First-principles data

When tetragonal Sc2B3 (I4/mmm) is calculated with r²SCAN, the density is 3.00 g/cm³, the cohesive energy is 5.56 eV/atom and the states at Fermi level is 0.324 per eV per atom.
We ran r²SCAN on Y3Mg2Ag3 (Immm) and found that its absorption of a small sphere in water (400 to 700 nm) is 29 μm²/μm³ and its absorption of a small sphere in water (700 to 1350 nm) is 6.1 μm²/μm³.
We ran r2SCAN+rVV10 on Ni substituting for Rh in NbRhAs2 (Pnma) (1 in 8) and found that its density of states within about 0.4 eV of the Fermi level is 0.424 states/eV per atom.
We ran r²SCAN on löllingite-type RuAs2 and found that its mean Bader basin volume (Ru) is 15.6 Å³ and its mean Bader basin volume (As) is 17.5 Å³.
When amorphous Si–B–O (20.8 at.% Si, 15.1 at.% B and 64.2 at.% O) is calculated with r²SCAN (remark: a learned potential made the glass), the static dielectric constant is 3.722.
When the Mg vacancy in monoclinic ordered MgSnAs1.5P0.5 (C2) is calculated with DD-RSH-CAM (remark: further charges may be stable), the transition level above valence band (+2/+1) is 0.52 eV, the transition level below conduction band (+2/+1) is 1.12 eV, the transition level above valence band (+1/0) is 0.70 eV, the transition level below conduction band (+1/0) is 0.94 eV, the transition level above valence band (0/-2) is 0.80 eV and the transition level below conduction band (0/-2) is 0.84 eV.
When conduction-band electrons in orthorhombic ScY3O6 (Cmc21) is calculated with r2SCAN + SOC, the Seebeck coefficient at 900 K (doping 1e+18 per cm³) is -770 μV/K, the Seebeck coefficient at 900 K (doping 1e+19 per cm³) is -572 μV/K, the Seebeck coefficient at 900 K (doping 1e+20 per cm³) is -374 μV/K and the Seebeck coefficient at 900 K (doping 1e+21 per cm³) is -174 μV/K.
When tetragonal Zn4Au5Mn (P4/mmm) is calculated with r²SCAN, the sizes of spin moments (with spin-orbit coupling, Mn) is 4.20 μB and the net spin moment (with spin-orbit coupling) is 4.38 μB per formula unit.
When cubic Fe3Ge (Pm-3m) is calculated with r²SCAN, the states at the Fermi level per eV per atom of its element (Fe 3d) is 0.30, the states at the Fermi level per eV per atom of its element (Ge 4s) is 0.044 and the states at the Fermi level per eV per atom of its element (Ge 4p) is 0.31.
We ran r2SCAN with HSE06 band edges on a substitutional N impurity at the P site in monoclinic MnP4 (Cc) (on the 4a site, fractional coordinates 0.29, 0.06, 0.52) and found that its emission width at 300 K (hole capture at charge -1) is 0.35 eV.
When cubic NiCr3 (Pm-3n) is calculated with r²SCAN, the field gradient Vzz (Cr) is 4.72 ×10²¹ V/m², the field gradient's asymmetry (Cr) is 0.05, the quadrupole coupling size (Cr) is 17.1 MHz, the highest NQR line (Cr) is 8.56 MHz, the field gradient Vzz (Ni) is 3.64 ×10²¹ V/m² and the field gradient's asymmetry (Ni) is 0.00.
We ran r2SCAN+U on trigonal Mn2BaTl3F9 (P-3m1) and found that its mean Bader basin volume (Tl) is 29.6 Å³, its mean Bader basin volume (Ba) is 25.7 Å³, its mean Bader basin volume (Mn) is 9.7 Å³ and its mean Bader basin volume (F) is 15.3 Å³.
When rhombohedral Zn2PdMg4 (R-3m) is calculated with r²SCAN, the interband ε2 (0.5 eV) is 76, the interband ε2 (0.75 eV) is 52, the interband ε2 (1 eV) is 42, the interband ε2 (1.25 eV) is 24, the interband ε2 (1.5 eV) is 15 and the interband ε2 (2 eV) is 18.
We ran HSE06 on trigonal V4Ti2O9 (P-3c1) and found that its sizes of the largest moments within atomic spheres (V) is 1.88 μB.
When Ba2MgF6 (P-3m1) is calculated with PBEsol, the lowest optical phonon at the zone centre (negative if imaginary) is -52.06 cm⁻¹.
We ran r²SCAN on Ti3PtZn2 (P4mm) and found that its plasma frequency is 1.99 eV, its rms Fermi velocity is 1.96 ×10⁵ m/s, its resistivity times mean free path is 27.4 ×10⁻¹⁶ Ω m², its lowest plasma frequency is 0.80 eV, its highest plasma frequency is 2.37 eV and its resistivity times mean free path along best axis is 19.5 ×10⁻¹⁶ Ω m².
When the (10-11) surface of Y2Hf2Ir3 (R-3m) (3.9 Å film) is calculated with PBEsol, the surface energy is 1.86 J/m².
When Mg4Ir4Ga2SiGe (I4mm) is calculated with HSE06, the calculated band gap is 0.00 eV.
We ran r²SCAN on tetragonal AlNiFe2 (P4/mmm) and found that its magnetic moment is 1.33 μB per atom. When AlNiFe2 (inverse Heusler, Hg2CuTi type, F-43m) is measured, the saturation moment per atom is 1.115 μB (SQUID magnetometry).
When tetragonal GaRhFeMn (P-4m2) is calculated with r²SCAN, the resistivity times mean free path along worst axis is 31.7 ×10⁻¹⁶ Ω m² and the spin polarisation of current is 30 %.
We ran r²SCAN on HfNbCAs (P-3m1) and found that its field gradient Vzz (Hf) is 1.67 ×10²¹ V/m², its field gradient's asymmetry (Hf) is 0.00, its quadrupole coupling size (Hf) is 136 MHz, its highest NQR line (Hf) is 29.2 MHz, its field gradient Vzz (Nb) is -0.59 ×10²¹ V/m² and its field gradient's asymmetry (Nb) is 0.00.
We ran r2SCAN + SOC on hole-type charge carriers in rhombohedral Al7S10 (R32) and found that its highest power factor over relaxation time (300 K) is 7.4 ×10¹⁰ W/(m K² s), its highest power factor over relaxation time (600 K) is 10 ×10¹⁰ W/(m K² s) and its highest power factor over relaxation time (900 K) is 13 ×10¹⁰ W/(m K² s).
When the (100) facet of tetragonal Al2BaTe4 (P4/nbm) (film 16.9 angstroms in thickness) is calculated with HISS, the surface ionization energy is 6.31 eV.
When a neutral Y-on-Mg antisite in trigonal CuAuPdY3Mg3 (P3) (relative to the pure elements, supercell of 27 atoms) is calculated with r²SCAN, the formation energy is 0.56 eV.
When rhombohedral Ti2LaNaO6 (R3) is calculated with MS1 (remark: doubtful), the volume is 11.6 Å³ per atom.
When rhombohedral B3N3H3F3 (R-3c) is calculated with r2SCAN+rVV10, the field gradient Vzz (B) is 2.52 ×10²¹ V/m², the field gradient's asymmetry (B) is 0.75, the quadrupole coupling size (B) is 2.47 MHz, the highest NQR line (B) is 1.35 MHz, the field gradient Vzz (N) is 3.62 ×10²¹ V/m² and the field gradient's asymmetry (N) is 0.95.
We ran r²SCAN on tetragonal Bi4Sc5Te (I4/m) and found that its superconducting temperature at other mu star (0.10) is 0.00 K and its superconducting temperature at other mu star (0.16) is 0.00 K.
We ran SevenNet-0 (machine-learned potential) on monoclinic Ni2Mn (P21/m) (uniaxially strained by +3% along [100]) and found that its energy relative to the unstrained cell is 3.245 meV/atom and its uniaxial stress, positive in tension is 2.958 GPa.
We ran r²SCAN on tetragonal InPd2Dy2 (P4/mbm) (remark: metallic, and in good metals electrons carry most of the heat) and found that its electronic thermal conductivity by Wiedemann Franz at 300 K is 21 W/(m K), its bulk over shear modulus is 2.59, its longitudinal sound speed is 3.79 km/s, its transverse sound speed is 1.91 km/s, its mean sound speed is 2.14 km/s, its Debye temperature is 229 K and its minimum lattice thermal conductivity is 0.54 W/(m K).
When the (001) facet of tetragonal HgCuAgSiSe4 (I-4) (top layer Ag (out of AgCu), then 2 Se, from the bulk band edges) is calculated with r²SCAN, the surface electron affinity is 4.67 eV.
We ran r2SCAN + SOC on cubic Rh3HoC (Pm-3m) (remark: The undoped crystal's own electrons and holes change the coefficient by 10 μV/K or more up to 10²⁰ per cm³ at 300 K, up to 10²¹ at 600 K and up to 10²¹ at 900 K, and the second set's often at heavier doping and lower temperature too. Those values, of which some even have their sign reversed, hang on the overlap, and on giving electrons and holes the same relaxation time. r2SCAN can close a real gap. In the DFT code and without spin-orbit coupling, HSE06 gives these bands no gap) and found that its undoped Seebeck coefficient (300 K) is -10 μV/K, its undoped Seebeck coefficient (600 K) is -12 μV/K and its undoped Seebeck coefficient (900 K) is -5 μV/K.
When X2-Sc2SiO5 (at a temperature of 300 K) is calculated with r²SCAN, the lattice thermal conductivity is 3.6 W/(m K), the isotopically pure lattice thermal conductivity is 3.6 W/(m K), the lattice thermal conductivity in 100 nm grains is 2.9 W/(m K), the lattice thermal diffusivity is 1.5 mm²/s, the isochoric heat capacity is 2.45 MJ/(m³ K) and the heat capacity weighted anharmonic linewidth percent of frequency is 2.7. Experiment gives Sc2SiO5 (C2/c) a thermal conductivity of 7.5 W/(m K) (monoclinic C2/c, single crystal, 303 K, undoped).